First-principles data

potassium lutetium indium bromide K<sub>2</sub>LuInBr<sub>6</sub> (Pc, No. 7)
functional: DFT-HSE06
calculated band gap: 4.23 eV

AlBPSb (P3m1), at 9 GPa
functional: PBEsol+D3(BJ)
calculated band gap: 0.43 eV

strontium tantalum molybdenum oxide Sr<sub>2</sub>TaMoO<sub>6</sub> (I4/m, No. 87)
functional: r2SCAN+U
calculated least direct gap: 2.63 eV

yttrium scandium aluminum nitride YScAl<sub>2</sub>N<sub>4</sub> (P4mm, No. 99)
functional: PET-OMat-S (machine-learned potential)
formation energy: -1.37 eV/atom

body-centered cubic Rb
functional: DFT (LDA)
bulk modulus: 4 GPa
observed: bulk modulus = 2.5 GPa (bcc)

MnB4 (Immm)
functional: DFT-r2SCAN
volume: 7.3 Å³/atom
observed: MnB4 (C2/m): volume = 7.33 Å³/atom (diffraction)

RuCu<sub>2</sub>Al intermetallic (Fm-3m, No. 225)
functional: DFT-PBE
density of states within about 0.2 eV of the Fermi level: 0.616 states/eV per atom
mean Fermi velocity: 3.802 10⁵ m/s

Heusler InNi<sub>2</sub>Zr
functional: PET-OMAD-S (machine-learned potential)
volume: 15.1 Å³/atom

Lu2MnPd2 (Cmce)
functional: DFT-r2SCAN
largest atomic moment: 3.95 μB
magnetisation: 0.00 T
size of the spin polarisation at Fermi level: 0.0 %
lead of parallel spins over the best other order: -72.7 meV per magnetic atom

Zr2I3Cl (Pmn21)
functional: r2SCAN+rVV10
remark: or more
electron mass in the heaviest direction: 50 mₑ

AgCu<sub>2</sub>Sn intermetallic (P2<sub>1</sub>/m, No. 11), neutral Ag vacancy, 32-atom cell
functional: DFT-PBE
density of states within about 0.4 eV of the Fermi level: 0.263 states/eV per atom

Ir<sub>3</sub>Rh intermetallic (P-6m2, No. 187)
functional: PET-OMat-S (machine-learned potential)
lowest optical phonon at the zone centre (negative if imaginary): 78.96 cm⁻¹

CrO<sub>2</sub>H (P2<sub>1</sub>3, No. 198)
functional: PBE+U
largest atomic moment: 2.54 μB
magnetisation: 1.13 T
lead of parallel spins over the best other order: 16 meV per magnetic atom

RbZnPO4 (P21)
functional: DFT-r2SCAN
formation energy: -2.31 eV/atom

Ni<sub>5</sub>Ga<sub>6</sub> intermetallic (P-3m1, No. 164)
functional: DFT-r2SCAN
density: 8.46 g/cm³
cohesive energy: 4.04 eV/atom
states at Fermi level: 0.367 per eV per atom

zinc-blende InP (F-43m), at 2 GPa
functional: DFT-PBEsol
mean electron effective mass: 0.06 m_e
observed: InP (F-43m) at ambient pressure: electron mass = 0.077 m_e (conductivity)

potassium magnesium beryllium nitride KMgBe<sub>3</sub>N<sub>3</sub> (P-31m, No. 162)
functional: r2SCAN+rVV10
bulk modulus: 108 GPa

inverse spinel Fe<sub>2</sub>CoO<sub>4</sub> (Imma, No. 74), double counting: following, kelvin: 600
functional: PBEsol+DMFT at 600 K, paramagnetic
paramagnet's gap by DMFT: 4.0 eV
paramagnet's largest lasting local moment along one axis by DMFT: 4.7 μB
largest instantaneous local moment along one axis by DMFT: 4.76 μB

stishovite (SiO<sub>2</sub>), at 5 GPa
functional: DFT-PBEsol
lattice constant a: 4.166 Å
lattice constant c: 2.674 Å
density: 4.298 g/cm³
mean distance to the nearest neighbour: 1.762 Å
shortest distance from Si to its first shell of neighbours: 1.762 Å
longest distance from Si to its first shell of neighbours: 1.799 Å
observed: SiO2 (stishovite, P42/mnm) at ambient pressure: a = 4.179, c = 2.665 Å (298 K, X-ray diffraction), density = 4.3 g/cm³

tetragonal TaYBa<sub>2</sub>O<sub>6</sub>
functional: DFT-r2SCAN
density: 7.05 g/cm³
energy above competing phases: -85 meV/atom
cohesive energy: 6.80 eV/atom

Sr3Pd2 (P4/mbm)
functional: r2SCAN, for the best-conducting or the mean polarisation
remark: above a zero of ε1 at 0.20 eV that is too damped to count
energy of the lowest plasmon for the best-conducting or the mean polarisation: 6.84 eV

Zn<sub>2</sub>SSe (P3m1, No. 156), -0.8% biaxial strain in the (0001) plane
functional: DFT-PBE
energy relative to the unstrained cell: 1.435 meV/atom
mean in-plane stress, positive in tension: -1.069 GPa

zinc-blende BAs, at 8 GPa
functional: PET-OMat-S (machine-learned potential)
volume: 13.2 Å³/atom
observed: BAs (F-43m) at ambient pressure: volume = 13.63 Å³/atom (diffraction)

Zn<sub>4</sub>Se<sub>3</sub>S (P-43m, No. 215)
functional: DFT-PBE
calculated band gap: 1.33 eV